Calculated properties

Ge2PBr (space group Pmn2_1, #31), freestanding sheet, number of layers: 1 | LDA | energy of cleavage 0.22 J/m^2
HfTi7Si7Ge (space group Pm), +4.5% biaxial strain in the (001) plane, other dimensions held | PBEsol | calculated band-gap energy 0.00 eV
PbCu2SnTe3 (space group Pnma, #62) | a learned potential, harmonic, on a structure that the potential relaxed and DFT didn't | MLIP-predicted lowest ω_opt(Γ) (< 0 if imaginary) -44 1/cm | ω_max(Γ) (MLIP, no LO-TO splitting) 206 1/cm | lowest vibrational wavenumber among modes that double the unit cell (machine-learned force field, negative when imaginary) -44 1/cm | MLIP minimum phonon frequency ω_min (negative if imaginary, otherwise 0) -44 1/cm | maximum phonon frequency (machine-learning potential) 206 1/cm
WMo2S6, freestanding sheet, in-plane εxx = εyy = +1.2% | Stillinger-Weber (force field) | strain energy 3.476 meV/atom | mean normal membrane stress (tension positive) 1.597 N/m
CsBaMoF6 (space group F-43m) | r²SCAN+U | volumetric mass density 4.02 g/cc
Li2Cd2O3 (space group C2/m, #12) | r2SCAN | calculated band-gap energy 0.85 eV
Ba2ZnH6 (space group Fm-3m, #225) | r2SCAN | calculated Eg^dir 2.31 eV
Ba2OTe (space group P4/nmm, #129) | r²SCAN+rVV10 | net spin moment 0.00 μB/atom
NBT (space group P1, #1) | r2SCAN | calculated band-gap energy 2.82 eV; vs expt.: Na0.5Bi0.5TiO3 (alloy, R3c): optical gap = 3.03 eV (ceramic, direct-gap Tauc extrapolation, UV-visible Tauc plot)
LaPtSi2 (space group Immm) | r2SCAN | ΔHf -1.01 eV atom⁻¹
Be7P2N8 (space group F-43m) | PBE | volumetric mass density 3.13 g/cc | energy above the convex hull of competing phases 92 meV/atom | atomization energy per atom 5.34 eV atom⁻¹
AlB2-type ScB2 (space group P6/mmm) | PBEsol | density of electronic states g(E) within roughly 0.2 eV on either side of the Fermi level 0.307 states/eV per atom | mean Fermi velocity ⟨vF⟩ 6.079 10⁵ m/s | VRH shear modulus G 202.3 GPa | VRH Young's modulus 454.3 GPa | second-order elastic constant C11 512.4 GPa | second-order elastic constant C12 50.41 GPa; vs expt.: Young's modulus = 480 GPa (experiment quoted from Levchenko et al.)